With r2SCAN+D4, we obtain for bismuth sulfoiodide (space group P3m1) a calculated band gap of 2.16 eV. As measured, BiSI (Pnma) has a band gap of 1.63 eV (band-edge photoluminescence peak at room temperature). Calculations on Cu2HgSiTe2Se2 (space group C2) (temperature: 500) with Boltzmann equation in r2SCAN+rVV10 yield a direction-averaged lattice contribution to the thermal conductivity at 500 K from Boltzmann transport theory at the r2SCAN level of 0.87 W/(m·K), a minimum over directions of the lattice thermal conductivity κ_l at 500 K from r2SCAN Boltzmann transport of 0.69 W/(m·K), a max/min LTC anisotropy at 500 K (DFT-r2SCAN + BTE) of 1.41, an average phonon broadening relative to mode frequency at 500 K from the BTE with the r2SCAN functional of 6.19 % and an off-diagonal share of the lattice thermal conductivity at 500 K from r2SCAN Boltzmann transport of 13.73 %. With r2SCAN meta-GGA, we obtain for Ti3MoC3 (space group Cmcm) a ρ × λ (worst axis) of 25.7 ×10⁻¹⁶ Ω m². Calculations on NiAl2TeO6 (space group C2/c) with r2SCAN+U yield an elastic stiffness constant C11 of 201 GPa, an elastic stiffness constant C12 of 103 GPa, an elastic stiffness constant C13 of 79.7 GPa, an elastic stiffness constant C22 of 163 GPa, an elastic stiffness constant C23 of 64.2 GPa and an elastic stiffness constant C33 of 256 GPa. With r2SCAN+rVV10, we obtain for Ca2PdBi2 (space group C2/m) an ε″ (interband, 0.5 eV) of 39, an ε″ (interband, 0.75 eV) of 23, an ε″ (interband, 1 eV) of 20, an ε″ (interband, 1.25 eV) of 17, an ε″ (interband, 1.5 eV) of 14 and an ε″ (interband, 2 eV) of 8.5. With r2SCAN+rVV10, we obtain for RbAgZrSeS2 (space group P21/m) an electron effective mass m* of 0.93 m_e. With r2SCAN with spin-orbit coupling, we obtain for CdSnSb2 (space group I-42d) an E_inv (r2SCAN, negative for inverted bands) of -0.32 eV. Calculations on Ti4Mn3Co (space group Pmmm) with r2SCAN + spin-orbit coupling yield an orbital magnetic moment of cobalt with spins along c of 0.043 μB.